DFT results

Ca3H10Rb4 [I4/mmm] / r²SCAN (remark: without LO-TO splitting) / highest phonon wavenumber at q = 0 (without LO–TO splitting) 1235 cm⁻¹
COZr2 [P4mm] / SevenNet-l3i5 (machine-learned potential) (remark: without LO-TO splitting) / highest phonon wavenumber at q = 0 (without LO–TO splitting) 640 cm⁻¹
Ga4Al2PSb5 [P3m1] / SG4 (remark: without LO-TO splitting) / highest phonon wavenumber at q = 0 (without LO–TO splitting) 342 cm⁻¹
O3W [Pbcn], at 9 GPa / GGA-PBEsol (remark: without LO-TO splitting) / highest phonon wavenumber at q = 0 (without LO–TO splitting) 1074 cm⁻¹
Se4SrY2 [Pnma] / r²SCAN+rVV10 (remark: without LO-TO splitting) / highest phonon wavenumber at q = 0 (without LO–TO splitting) 242 cm⁻¹
CuMg2Ta [I4/mmm] / PET-OMat-S (machine-learned potential) (remark: without LO-TO splitting) / highest phonon wavenumber at q = 0 (without LO–TO splitting) 294 cm⁻¹
HfIrLiSn [F-43m] / LDA (remark: without LO-TO splitting) / highest phonon wavenumber at q = 0 (without LO–TO splitting) 391 cm⁻¹
Ru2Ge3 [P-4c2], at 6 GPa / GGA-PBEsol (remark: without LO-TO splitting) / highest phonon wavenumber at q = 0 (without LO–TO splitting) 352 cm⁻¹
HNaO [P21/m] / r²SCAN+rVV10 (remark: has imaginary modes; without LO-TO splitting) / highest phonon wavenumber at q = 0 (without LO–TO splitting) 3775 cm⁻¹
AuIn2 [R-3m] / GGA-PBEsol (remark: without LO-TO splitting) / highest phonon wavenumber at q = 0 (without LO–TO splitting) 132 cm⁻¹
C12A7 electride (Al7Ca6O16) / r²SCAN (remark: without LO-TO splitting) / highest phonon wavenumber at q = 0 (without LO–TO splitting) 922 cm⁻¹
AgPt2Y [I4/mmm] / BEEF-vdW (remark: without LO-TO splitting) / highest phonon wavenumber at q = 0 (without LO–TO splitting) 178 cm⁻¹
SSb2Te2 [Pnma] / r²SCAN+rVV10 (remark: has imaginary modes; without LO-TO splitting) / highest phonon wavenumber at q = 0 (without LO–TO splitting) 325 cm⁻¹
B2Al2PSb2As [C2] / HSE06 (remark: without LO-TO splitting) / highest phonon wavenumber at q = 0 (without LO–TO splitting) 619 cm⁻¹
Mg2PbSb4Si [I-4], -0.8% biaxial strain in the (001) plane / PET-MAD-S 1.6+D3(BJ) (machine-learned potential) (remark: without LO-TO splitting) / highest phonon wavenumber at q = 0 (without LO–TO splitting) 330 cm⁻¹
chalcopyrite AuInTe2, on the lattice of AgInTe2 / PET-OMat-S (machine-learned potential) (remark: without LO-TO splitting) / highest phonon wavenumber at q = 0 (without LO–TO splitting) 145 cm⁻¹
Ag3Au2La3 [P-62m] / PET-MAD-S 1.6 (machine-learned potential) (remark: without LO-TO splitting) / highest phonon wavenumber at q = 0 (without LO–TO splitting) 128 cm⁻¹
CNb3Si [Cmcm] / r²SCAN (remark: without LO-TO splitting) / highest phonon wavenumber at q = 0 (without LO–TO splitting) 684 cm⁻¹
Cu2HfRh4Si [P4/mmm] / GGA-PBEsol (remark: without LO-TO splitting) / highest phonon wavenumber at q = 0 (without LO–TO splitting) 299 cm⁻¹
BaBiHgRb [F-43m] / GGA-PBEsol (remark: without LO-TO splitting) / highest phonon wavenumber at q = 0 (without LO–TO splitting) 90 cm⁻¹
Cl2NiO6Se2Sr2 [P21/c] / r²SCAN+U (remark: without LO-TO splitting) / highest phonon wavenumber at q = 0 (without LO–TO splitting) 841 cm⁻¹
CSi [P3m1], -1.5% biaxial strain in the (11-20) plane / Tersoff (force field) (remark: doubtful: the result may have an error that comes from the set-up or the analysis; without LO-TO splitting) / highest phonon wavenumber at q = 0 (without LO–TO splitting) 1078 cm⁻¹ [experiment: unstrained CSi (3C (zinc blende), F-43m): highest zone-centre phonon 797.5 cm⁻¹ (292 K, FTIR reflectance)]
InSbSe [Cm] / r²SCAN+rVV10 (remark: without LO-TO splitting) / highest phonon wavenumber at q = 0 (without LO–TO splitting) 214 cm⁻¹
Cl4Pb [I-42m] / r²SCAN+D3(BJ) (remark: without LO-TO splitting) / highest phonon wavenumber at q = 0 (without LO–TO splitting) 331 cm⁻¹
C32H30O8S2 [P-1] / rVV10 (remark: without LO-TO splitting) / highest phonon wavenumber at q = 0 (without LO–TO splitting) 3126 cm⁻¹
S2Zr [Pca21] / GGA-PBEsol (remark: without LO-TO splitting) / highest phonon wavenumber at q = 0 (without LO–TO splitting) 377 cm⁻¹ [experiment: S2Zr (1T trigonal (phase I), P-3m1): highest zone-centre phonon 332.7 cm⁻¹ (powder, Raman scattering)]
Mg4S3Te [R3m] / GGA-PBEsol (remark: without LO-TO splitting) / highest phonon wavenumber at q = 0 (without LO–TO splitting) 387 cm⁻¹
Gd2N [R-3m] / r²SCAN (remark: without LO-TO splitting) / highest phonon wavenumber at q = 0 (without LO–TO splitting) 363 cm⁻¹
CO2 [R-3c] / PET-OMAD-S+D3(BJ) (machine-learned potential) (remark: without LO-TO splitting) / highest phonon wavenumber at q = 0 (without LO–TO splitting) 2380 cm⁻¹ [experiment: CO2 (alpha-CO2 (cubic), Pa-3): highest zone-centre phonon 2344 cm⁻¹ (film, 65 K, infrared transmission spectroscopy)]
AgIn2LiSe4 [I-4] / GGA-PBEsol (remark: without LO-TO splitting) / highest phonon wavenumber at q = 0 (without LO–TO splitting) 334 cm⁻¹
Mg2Pb4Se5Te [P3m1] / GGA-PBEsol (remark: without LO-TO splitting) / highest phonon wavenumber at q = 0 (without LO–TO splitting) 271 cm⁻¹
AgPtF6 [P-1] / r²SCAN (remark: without LO-TO splitting) / highest phonon wavenumber at q = 0 (without LO–TO splitting) 613 cm⁻¹